hexagonal CuTb3SiSe7 (space group P63, #173), nitrogen-for-selenium substitution (N_Se), 6c site (0.1, 0.58, 0.74) by DD-RSH-CAM (remark: further charges may be stable; 4f levels left out) -> transition level ε(+/0) measured from the VBM 0.20 eV, transition level ε(+/0) measured down from the CBM 2.36 eV, transition level ε(0/-) measured from the VBM 0.55 eV, transition level ε(0/-) measured down from the CBM 2.01 eV
tetragonal MnNb2Si2 (space group P4/mbm, #127) by DFT (r2SCAN) -> total magnetic moment per atom 0.0 Bohr magnetons per atom
cubic TcHfSr2O6 (space group Fm-3m, #225) by DFT (r2SCAN) -> Vzz at the O nucleus 3.22 ×10²¹ V/m², EFG asymmetry parameter η at the O site 0.08, size of the O NMR quadrupolar coupling CQ 1.99 MHz, highest-frequency O NQR line 0.598 MHz
Mg3BN3 (space group P63/mmc), Si on B's site by r2SCAN with HSE06 band edges -> zero-phonon line for hole capture in charge state -1 1.52 eV, relaxation energy E_rel (hole capture, initial charge -1) 0.93 eV, classical barrier height Eb for nonradiative h⁺ capture at q = -1 0.09 eV, photoluminescence peak energy for radiative recombination of a valence-band hole with the defect in charge state -1 0.58 eV
trigonal Al2PrSi2 (space group P-3m1, #164) by DFT (r2SCAN) -> ρ_calc 3.92 g/cm³, E_compound − E_competing phases 6 meV per atom, electronic DOS g(EF) 0.34 per eV per atom
orthorhombic Al4RuMg (space group Pmma, #51) by DFT (r2SCAN) -> unscreened Drude plasma frequency ħω_p 3.86 eV, smallest eigenvalue of the unscreened plasma frequency tensor 3.66 eV, lowest plasmon energy 17.32 eV, solar-weighted absorptance of an optically thick sample 44 %, light transmittance τv of a 10 nm layer 14 %, hyperbolic window width 0.00 eV
monoclinic Ti2S3 (space group P21/m, #11) by DFT (r2SCAN) -> K0 73 GPa
monoclinic Ga4GeO8(20-1)/cubic InSb(111)A junction by r2SCAN+rVV10 -> interfacial work of separation 0.71 J/m2, shortest distance across the interface 2.23 Å, interface dipole barrier 1.95 eV
orthorhombic Cu2Sr2O5 (space group Pbam, #55), uniaxially strained by -2.4% along [100] by DFT (r2SCAN) -> cell volume per atom 12 Å^3/atom
Y4GaGeTe2 (space group P2/m) by r2SCAN+rVV10 -> closest Y–Ge contact distance 2.90 Å, closest Y–Ga contact distance 2.92 Å, closest Y–Te contact distance 3.10 Å
orthorhombic Pt3Ni2Co (space group Cmmm, #65) by DFT (r2SCAN) -> ρλ along the worst axis 9.37 ×10⁻¹⁶ Ω m², transport spin polarization 50 %
triclinic RuP4 by HSE06+D3 -> theoretical band gap Eg 1.9 eV [measured: band gap 0.64 eV (h, triclinic, powder, 400 to 550 K, thermal gap, twice the resistivity activation energy, resistivity vs temperature)]
monoclinic Sc2MnMg2S6 (space group C2/m, #12) by DFT (r2SCAN) -> one-dimensional r.m.s. amplitude of vibration of magnesium atoms at 0 K 0.060 Å, one-dimensional r.m.s. amplitude of vibration of manganese atoms at 0 K 0.054 Å, one-dimensional r.m.s. amplitude of vibration of scandium atoms at 0 K 0.047 Å, one-dimensional r.m.s. amplitude of vibration of sulfur atoms at 0 K 0.051 Å
tetragonal IrCs2ClBr5 (space group I4mm, #107), (100) face, thickness t = 11.0 Å by DFT (r2SCAN) -> valence band maximum below the vacuum level 6.1 eV
triclinic Mo2ULi2O10 (space group P-1, #2), neutral vacant oxygen site (Va_O) (site 4 of 5), vs. pure elements, 30 atoms/cell by DFT (r2SCAN) -> E_form 5.0 eV
tetragonal La5GeSi2 (space group I4/mcm, #140) by DFT (r2SCAN) (remark: metallic, and in good metals electrons carry most of the heat) -> Pugh's ratio B/G 1.88, longitudinal sound velocity vL 3.90 km s⁻¹, transverse wave speed cT 2.17 km s⁻¹, Debye velocity 2.42 km s⁻¹, Debye characteristic temperature 236 K, minimum lattice thermal conductivity κ_min 0.49 W/m·K
orthorhombic GaMgBiS4 (space group Imma, #74) by DFT (r2SCAN) -> elastic modulus c11 118 GPa, elastic modulus c12 43.2 GPa, elastic modulus c13 52.9 GPa, elastic modulus c22 120 GPa, elastic modulus c23 57.3 GPa, elastic modulus c33 110 GPa
orthorhombic Hf2CoCaN4 (space group Cmcm, #63) by DFT (r2SCAN) -> Vzz at the Ca nucleus 2.25 ×10²¹ V/m², EFG asymmetry parameter η at the Ca site 0.38, size of the Ca NMR quadrupolar coupling CQ 2.22 MHz, highest-frequency Ca NQR line 0.469 MHz, Vzz at the Co nucleus 2.93 ×10²¹ V/m², EFG asymmetry parameter η at the Co site 0.92
La2Ag4ZnGa3 (space group P-4m2) by DFT (r2SCAN) -> E_f -0.4 eV atom⁻¹
Rh6SnSb (space group Fm-3m) by PBEsol + SOC -> electron-phonon resistivity at 300 K 33 μΩ cm
monoclinic C6H4Br2O2S (space group Cc, #9) by r2SCAN+rVV10 shifted to the HSE06 gap -> real part of the refractive index for E ∥ b at 589 nm 1.82, refractive index at 589 nm nearly parallel to a* 1.91, index of refraction at 589 nm for light polarized 6° from the c-axis 1.96
rhombohedral Ag3Ca (space group R-3m, #166) by DFT (r2SCAN) -> ε2 at 0.5 eV excluding the intraband (Drude) term 113, ε2 at 0.75 eV excluding the intraband (Drude) term 56, ε2 at 1 eV excluding the intraband (Drude) term 28, ε2 at 1.25 eV excluding the intraband (Drude) term 15, ε2 at 1.5 eV excluding the intraband (Drude) term 8.2, ε2 at 2 eV excluding the intraband (Drude) term 4.1
rhombohedral GaCdAsS (space group R3m, #160), (11-20) face, thickness t = 12.1 Å by hybrid DFT (HSE06) -> surface electron affinity χ 3.8 eV
tetragonal SnScTe (space group P4/nmm, #129) by r2SCAN-L -> E_f -0.8 eV atom⁻¹
SrZrF6 (space group Cmme), interstitial F, in the growth that favours it most by r2SCAN with HSE06 band edges -> formation energy at the VBM for charge state +1 1.02 eV, formation energy at the VBM for charge state 0 1.90 eV, formation energy at the VBM for charge state -1 4.84 eV
hexagonal Ni2MgGe (space group P63/mmc, #194) by DFT (r2SCAN) -> unscreened plasma frequency 5.81 eV, Fermi velocity vF (rms) 5.62 ×10⁵ m/s, product of resistivity and mean free path 8.55 ×10⁻¹⁶ Ω m², minimum unscreened plasma frequency 4.62 eV, largest principal plasma frequency 6.31 eV, ρλ product along the best axis 7.44 ×10⁻¹⁶ Ω m²
amorphous SiO2/HfO2 with an oxide layer of 75% Ac and 25% Cs by DFT (r2SCAN) (remark: a learned potential made the glass) -> ΔVT -0.971 V, additional thickness 3.51 Å, excess energy per cation over the crystalline oxide -0.854 eV
tetragonal Os2NbTaLi2Si2 (space group P-4m2, #115) by r2SCAN shifted to the HSE06 gap -> n(0) 4.26, optical permittivity ε_opt 18.1, optical constant n at 589 nm 5.83, optical birefringence (λ → ∞) 0.002, birefringence Δn at 589 nm 0.014, direct optical absorption onset E_onset at 1 μm⁻¹ 2.19 eV
rhombohedral InAgTe2 (space group R3m, #160) by r2SCAN+rVV10 -> shear modulus G 10.6 GPa, Young's modulus 29.2 GPa, transverse contraction ratio 0.38, ρ_calc 5.91 g/cm³, K 41.9 GPa, elastic anisotropy index Aᵁ 1.3 [measured: InAgTe2 (I-42d): bulk modulus 34.01 GPa (powder); InAgTe2 (chalcopyrite, I-42d): density 6.08 g/cm³]
orthorhombic FeLi6F8 (space group Immm, #71) by hybrid DFT (HSE06) -> largest magnitude of the magnetisation integrated over one Fe-centred atomic sphere 3.43 Bohr magnetons
SrHfF6 (space group R-3) by DFT-PBEsol -> cell volume per atom 21 Å^3/atom [measured: SrHfF6 (P21/c): volume 15.94 Å³/atom (293 K, diffraction)]
tetragonal PtCo (space group P4/nmm, #129) by hybrid DFT (HSE06) (remark: doubtful: it includes the strain energy of another functional's geometry) -> E_f -0.2 eV atom⁻¹ [measured: PtCo (P4/mmm): formation enthalpy -25 kJ/mol, or -0.13 eV/atom (thermochemical compilation)]